Computed values

CrB-type calcium monosilicide, under 2 GPa pressure | GGA-PBEsol | lattice constant a: 4.415 Å | lattice constant b: 10.54 Å | lattice constant c: 3.830 Å | density: 2.542 g/cm³ | mean distance to the nearest neighbour: 2.714 Å | shortest distance from Ca to its first shell of neighbours: 3.015 Å; vs experimental value: CaSi (Cmcm): a = 4.59, b = 10.795, c = 3.91 Å (diffraction, on the paper's own axes); CaSi (Cmcm) at ambient pressure: density 2.39 g/cm³
Sn2P2S6 (R-3) | r2SCAN+rVV10 with independent particles and r2SCAN+rVV10's gap, where absorption reaches 1 per μm (remark: by direct transitions alone, 0.42 eV above the indirect gap) | photon energy at which absorption reaches 1 per μm: 2.08 eV